formula & symmetry & theory & result & expt. \\
\hline
Ag₂AuGa₈ & C2/m & r²SCAN & energy above hull 105 meV/atom; cohesive energy 2.86 eV/atom; states at Fermi level 0.29 per eV per atom; unenhanced Sommerfeld coefficient 7.6 mJ/(mol K²); density 7.90 g/cm³; formation energy with spin-orbit coupling 0.036 eV/atom & - \\
CrSO₄·3H₂O & Cc & r2SCAN+U & isochoric heat capacity (50 K) 39 J/(mol K); isochoric heat capacity (100 K) 86 J/(mol K); isochoric heat capacity (200 K) 147 J/(mol K); isochoric heat capacity (298 K) 192 J/(mol K); isochoric heat capacity (600 K) 267 J/(mol K); isochoric heat capacity (1000 K) 308 J/(mol K) & - \\
LaRh2Bi2 & P4/nmm & r²SCAN & energy above hull 26 meV/atom; cohesive energy 4.46 eV/atom; states at Fermi level 0.58 per eV per atom; unenhanced Sommerfeld coefficient 6.80 mJ/(mol K²); density 10.72 g/cm³; formation energy with spin-orbit coupling -0.534 eV/atom & - \\
InCr₂Se₄ & Fd-3m & r²SCAN & energy above hull 12 meV/atom; cohesive energy 3.56 eV/atom; states at Fermi level 0.31 per eV per atom; unenhanced Sommerfeld coefficient 5.18 mJ/(mol K²); density 5.45 g/cm³ & - \\
Mg₂GaO₂(BO₃) & Pbam & r²SCAN & isochoric heat capacity (50 K) 8.1 J/(mol K); isochoric heat capacity (100 K) 40.5 J/(mol K); isochoric heat capacity (200 K) 108.9 J/(mol K); isochoric heat capacity (298 K) 148.5 J/(mol K); isochoric heat capacity (600 K) 196.2 J/(mol K); isochoric heat capacity (1000 K) 213.3 J/(mol K) & - \\
Mo₅SiB₂ & I4/mcm & r²SCAN & energy above hull 3 meV/atom; cohesive energy 6.07 eV/atom; states at Fermi level 0.57 per eV per atom; unenhanced Sommerfeld coefficient 10.72 mJ/(mol K²); density 8.74 g/cm³ & Sommerfeld coefficient 16.96 mJ/(mol K²) (from the heat capacity), density 8.8 g/cm³ (T2, tetragonal D8) \\
Ca5Pt3 & I4/mcm & r²SCAN & energy above hull 7 meV/atom; cohesive energy 4.30 eV/atom; states at Fermi level 0.40 per eV per atom; unenhanced Sommerfeld coefficient 7.52 mJ/(mol K²); density 6.46 g/cm³; formation energy with spin-orbit coupling -0.827 eV/atom & - \\
CoNi₂IrAl₄ & R-3m & r²SCAN & energy above hull 32 meV/atom; cohesive energy 5.15 eV/atom; states at Fermi level 0.36 per eV per atom; unenhanced Sommerfeld coefficient 6.72 mJ/(mol K²); density 8.05 g/cm³; formation energy with spin-orbit coupling -0.707 eV/atom & - \\
Y₂Co₂Si & C2/c & r²SCAN & energy above hull 88 meV/atom; cohesive energy 4.87 eV/atom; states at Fermi level 0.47 per eV per atom; unenhanced Sommerfeld coefficient 5.60 mJ/(mol K²); density 6.06 g/cm³ & - \\
La2MgAg3 & P-3m1 & r²SCAN & energy above hull 42 meV/atom; cohesive energy 3.27 eV/atom; states at Fermi level 0.76 per eV per atom; unenhanced Sommerfeld coefficient 10.80 mJ/(mol K²); density 6.91 g/cm³ & - \\
Ba₂MgPd₄Ga₃ & P-4m2 & r²SCAN & energy above hull 43 meV/atom; cohesive energy 3.75 eV/atom; states at Fermi level 0.50 per eV per atom; unenhanced Sommerfeld coefficient 11.9 mJ/(mol K²); density 7.15 g/cm³ & - \\
monoclinic BaCO3 & P21/m & r²SCAN & isochoric heat capacity (50 K) 25.0 J/(mol K); isochoric heat capacity (100 K) 52.0 J/(mol K); isochoric heat capacity (200 K) 71.5 J/(mol K); isochoric heat capacity (298 K) 83.0 J/(mol K); isochoric heat capacity (600 K) 104.5 J/(mol K); isochoric heat capacity (1000 K) 115.5 J/(mol K) & BaCO3 (Pnma): heat capacity 85.35 J/(mol K) (298 K) \\
Nb₂CN & Pmma & PBEsol+DMFT & electronic heat capacity coefficient γ 4.432 mJ/(mol K²) & - \\
LaCo₂PtAl₂ & Cccm & PBEsol+DMFT & electronic heat capacity coefficient γ 15.042 mJ/(mol K²) & - \\
Cs2NaCrF6 & R-3m & r2SCAN+U & isochoric heat capacity (50 K) 67 J/(mol K); isochoric heat capacity (100 K) 129 J/(mol K); isochoric heat capacity (200 K) 193 J/(mol K); isochoric heat capacity (298 K) 219 J/(mol K); isochoric heat capacity (600 K) 241 J/(mol K); isochoric heat capacity (1000 K) 246 J/(mol K) & - \\
YBi₂InO₆ & P2₁/c & r²SCAN & vibrational entropy (50 K) 27 J/(mol K); vibrational entropy (100 K) 80 J/(mol K); vibrational entropy (200 K) 180 J/(mol K); vibrational entropy (298 K) 258 J/(mol K); vibrational entropy (600 K) 417 J/(mol K); vibrational entropy (1000 K) 541 J/(mol K) & - \\
Ti₈GeBi₂ & C2/m & r²SCAN & energy above hull 80 meV/atom; cohesive energy 4.42 eV/atom; states at Fermi level 0.65 per eV per atom; unenhanced Sommerfeld coefficient 16.9 mJ/(mol K²); density 7.28 g/cm³; formation energy with spin-orbit coupling -0.217 eV/atom & - \\
Sr2CuTe2F2 & P-4m2 & r²SCAN & vibrational entropy (50 K) 36.4 J/(mol K); vibrational entropy (100 K) 99.4 J/(mol K); vibrational entropy (200 K) 196.0 J/(mol K); vibrational entropy (298 K) 260.4 J/(mol K); vibrational entropy (600 K) 378.7 J/(mol K); vibrational entropy (1000 K) 467.6 J/(mol K) & - \\
Cs5U2F12 & C2/m & r2SCAN+U & energy above hull 19 meV/atom; states at Fermi level 0.59 per eV per atom; unenhanced Sommerfeld coefficient 26.4 mJ/(mol K²); density 5.37 g/cm³; states at Fermi level with spin-orbit coupling 0.59 per eV per atom & - \\
NbAs₂ & C2/m & PBEsol+DMFT & electronic heat capacity coefficient γ 0.555 mJ/(mol K²) & Sommerfeld coefficient 0.45 mJ/(mol K²) (from the specific heat, on a single crystal) \\
Be₄CdS₅ & I-4m2 & GGA-PBEsol & lowest optical phonon at the zone centre (negative if imaginary) 63.78 cm⁻¹; mean electronic relative permittivity 5.677; mean linear thermal expansion coefficient at 300 K 5.313 10⁻⁶/K; mean Grüneisen parameter at 300 K 0.698; heat capacity at constant pressure at 300 K 193.9 J/(mol K); entropy at 298.15 K 201.8 J/(mol K) & - \\
TiFeIrSn & F-43m & r²SCAN & energy above hull 106 meV/atom; cohesive energy 5.37 eV/atom; states at Fermi level 0.33 per eV per atom; unenhanced Sommerfeld coefficient 3.16 mJ/(mol K²); density 11.31 g/cm³; formation energy with spin-orbit coupling -0.430 eV/atom & - \\
Ba₈Ag₂AuN & P2/m & r²SCAN & energy above hull 66 meV/atom; cohesive energy 2.84 eV/atom; states at Fermi level 0.75 per eV per atom; unenhanced Sommerfeld coefficient 21.4 mJ/(mol K²); density 4.68 g/cm³; formation energy with spin-orbit coupling -0.319 eV/atom & - \\
TiVO₄ & Pmma & PBEsol+DMFT & electronic heat capacity coefficient γ 103.50 mJ/(mol K²) & - \\